First-principles data

With r²SCAN, we obtain for Mn$_{3}$Na$_{2}$Cl$_{8}$ (R$\bar{3}$m, no. 166) a density of 2.63 g/cm³, an energy above competing phases of 0 meV/atom and a cohesive energy of 3.48 eV/atom. Calculations on CsRbVO3 (Amm2) with r2SCAN+U yield a density of 4.81 g/cm³ and an energy above competing phases of 44 meV/atom. With r²SCAN, we obtain for zinc oxide (P4$_{2}$/mnm, no. 136) a hole mass (harmonic mean over directions) of 0.529 m_e and a melting point of 1946 K. Experimentally, ZnO (P63mc) has a hole mass of 0.59 m_e (overall value) and a melting point of 1975 °C (approximate). With r²SCAN, we obtain for TaHgO$_{3}$ (P$\bar{3}$1m, no. 162) a formation energy of -2.2 eV/atom. With PBEsol, we obtain for NaTl-type GaLi ((001) in-plane biaxial strain of -1%) a theoretical band gap of 0.0 eV. With RPBE against the same mixture, we obtain for SnPbTe$_{4}$ (P3m1, no. 156) (compare: mixture) an energy in RPBE above the mixture of its competing phases of 133 meV per atom. Calculations on HfSSe (P3m1) with B3PW91 yield a theoretical band gap of 1.8 eV. With r²SCAN, we obtain for fluorite-type Ga$_{2}$Pt a density of 10.61 g/cm³, an energy above competing phases of -44 meV/atom and a states at Fermi level of 0.36 per eV per atom. Calculations on AlGa$_{2}$P$_{2}$N (I$\bar{4}$m2, no. 119) with LDA yield a lowest optical phonon at the zone centre (negative if imaginary) of 107.6 cm⁻¹. With VASP (PBEsol with hybrid band edges), we obtain for SiC (polytype 4H, dopant Al, dopant concentration 10^17.4/cm³, growth temp. 1900 °C, anion share 0.8) a log10 of the holes per cm³ of 15.49, a log10 of the compensating charge per cm³ of 14.12 and a supersaturation of -1.69 eV. With r2SCAN+rVV10, we obtain for CsIn2As2 (I4/mmm) a spin polarisation of the current, negative for the minority spin of 0.0 %, a root-mean-square Fermi velocity of 9.23 10⁵ m/s, a lowest plasma frequency of any direction of 0.75 eV, a resistivity times mean free path of 35.3 10⁻¹⁶ Ω m², a resistivity times mean free path, along the best axis of 24.1 10⁻¹⁶ Ω m² and a resistivity times mean free path, along the worst axis of 468.3 10⁻¹⁶ Ω m². Calculations on SrRbAs (P4/nmm, no. 129) with r2SCAN+rVV10 yield a shear modulus of 8 GPa and a Young's modulus of 22 GPa. With PBEsol, we obtain for Al$_{2}$MgGe$_{2}$ (P$\bar{3}$m1, no. 164) a formation energy of -0.1 eV/atom. With PBE, we obtain for Au$_{4}$Lu (I4/m, no. 87) a shear modulus of 34.1 GPa and a Young's modulus of 94 GPa. Calculations on PbSnTe$_{2}$ (P4/mmm, no. 123) with LDA (remark: doubtful: it includes the strain energy of another functional's geometry) yield an energy of mixing from PbTe and SnTe in the Fm-3m structure of 6.563 meV/atom. Calculations on Gd3CuSiS7 (P63) with r²SCAN yield a volume of 21 Å³/atom. Calculations on HfSiC$_{2}$ (R3m, no. 160) with MACE-MPA-0 (machine-learned potential) yield a lowest optical phonon at the zone centre (negative if imaginary) of 65.96 cm⁻¹. With GFN1-xTB (tight binding), we obtain for Al$_{2}$GaP$_{2}$As (I$\bar{4}$m2, no. 119) a bulk modulus of 68 GPa. Calculations on ZrTa3C4 (Pm-3m) with PBE yield a density of states within about 0.4 eV of the Fermi level of 0.305 states/eV per atom. Calculations on ZrPd3 (P63/mmc) with r²SCAN yield a density of 10.64 g/cm³, an energy above competing phases of 19 meV/atom, a cohesive energy of 5.32 eV/atom and a states at Fermi level of 0.37 per eV per atom. Calculations on a two-dimensional crystal of tungsten disulfide (P6$_{3}$/mmc, no. 194) (3 monolayers) with rev-vdW-DF2 yield a surface electron affinity of 4.2 eV. In the lab, WS2 (R3m) shows a surface electron affinity of 3.62 eV (film, 1 layer, inverse photoemission with UPS). With r2SCAN+rVV10, we obtain for SnPb$_{3}$Rb$_{4}$ (P$\bar{4}$3n, no. 218) a bulk modulus of 13 GPa. With r2SCAN+U, we obtain for Co$_{2}$F$_{7}$ (Cm, no. 8) a formation energy of -1.8 eV/atom. Calculations on ZrFr$_{2}$As$_{2}$ (Pn$\bar{3}$m, no. 224) with r2SCAN+rVV10 yield a density of 6.23 g/cm³ and an energy above competing phases of 29 meV/atom. Calculations on rock-salt lithium iodide (-1% axial strain in the [001] direction) with MACE-MPA-0 (machine-learned potential) yield a volume of 28 Å³/atom. When unstrained LiI (Fm-3m) is measured, the volume is 27.00 Å³/atom (diffraction). Calculations on SnGeO$_{4}$ (Cmmm, no. 65) with LDA yield a hole mass (harmonic mean over directions) of 1.337 m_e. Calculations on potassium trichloride (Pnnm, no. 58) with r²SCAN yield a change of the mean refractive index with pressure of 73.15 10⁻³ per GPa, a largest acousto-optic figure of merit for longitudinal sound of 204.19 10⁻¹⁵ s³/kg and a largest Brillouin figure n⁷p²/ρv of 1790.2 10⁻⁹ m² s/kg. Calculations on NiAs-type nickel antimonide (pressurized to 10 GPa) with PBEsol yield a change in volume of -6.406 %. With r²SCAN, we obtain for BaC4O4 (C2/m) a density of 3.17 g/cm³, an energy above competing phases of 337 meV/atom and a cohesive energy of 6.13 eV/atom. With LDA, we obtain for cuprous oxide (111) (Pn$\bar{3}$m, no. 224) (5.0 Å thick) a surface electron affinity of 4.9 eV. Experimentally, Cu2O (cuprite, Pn-3m) has a surface electron affinity of 3.1 eV (300 K, approximate). With r²SCAN, we obtain for FeNiLiO$_{4}$ (P2/m, no. 10) a volume of 10 Å³/atom. With r²SCAN, we obtain for Ni$_{4}$CuO$_{5}$ (C2, no. 5) a density of 6.86 g/cm³, an energy above competing phases of 17 meV/atom and a cohesive energy of 4.74 eV/atom.